First-principles data

[GW (G₀W₀@r2SCAN)] ordered Cd0.75Zn0.25S [P-43m]: calculated band gap = 2.53 eV
[HSE06 hybrid DFT] KCuTeBr6 [C2]: calculated band gap = 2.24 eV
[r2SCAN meta-GGA] Ba3Sr2Ga2 [C2/m]: calculated band gap = 0.00 eV
[BEEF-vdW] niobium arsenide [I41md], under uniaxial strain of -1.5% in the [110] direction: calculated band gap = 0.00 eV [experimental value: unstrained NbAs (I41md): band gap = 0 eV (a metal, no gap)]